Simulation summary

monoclinic Mo3Dy2Si4 (space group P21/c, no. 14)
functional: r²SCAN
bulk modulus: 166 GPa

monoclinic Cs4SiCN4 (space group C2/m, no. 12)
functional: PBEsol
electron effective mass m*: 0.59 m0

monoclinic Cu5Ge (space group C2/m, no. 12)
functional: r²SCAN
calculated electronic band gap: 0.00 eV

Zr5V (space group C2/m)
functional: MACE-MPA-0 (machine-learned potential)
softest optical mode frequency at q = 0 (negative if unstable): 40.23 cm^-1

CuGaSe2(110) covered by AlAs(110)
functional: HSE06
valence-band offset (AlAs minus CuGaSe2): -0.08 eV

La5RuGe2 (space group Pbam)
functional: r²SCAN
average imaginary part of the interband relative permittivity (800–2500 nm): 29

cubic MoCdSrBaO6 (space group F-43m, no. 216)
functional: LDA
calculated electronic band gap: 2.24 eV

RuNiCuGa (space group F-43m)
functional: optB88-vdW
softest optical mode frequency at q = 0 (negative if unstable): 177.3 cm^-1

rhombohedral Al8ZrSc3 (space group R3m, no. 160)
functional: r²SCAN
interband imaginary permittivity ε″ at 0.5 eV: 40
interband imaginary permittivity ε″ at 0.75 eV: 28
interband imaginary permittivity ε″ at 1 eV: 28
interband imaginary permittivity ε″ at 1.25 eV: 31
interband imaginary permittivity ε″ at 1.5 eV: 38
interband imaginary permittivity ε″ at 2 eV: 36

Heusler Co2MnSi, +1.5% biaxial strain in the (110) plane
functional: HSE06
average volume per atom: 11.2 Å^3/atom
experiment: unstrained Co2MnSi (Fm-3m): volume = 11.09 Å³/atom (diffraction)

CaF2-type NiSi2, interchange of one Ni atom and one Si atom, charge: 0
functional: r²SCAN
close anti-site pair energy: 1.89 eV

tetragonal CrB
functional: PBEsol
bulk modulus: 323 GPa
experiment: CrB (Cmcm): bulk modulus = 269 GPa (powder, X-ray diffraction under hydrostatic compression)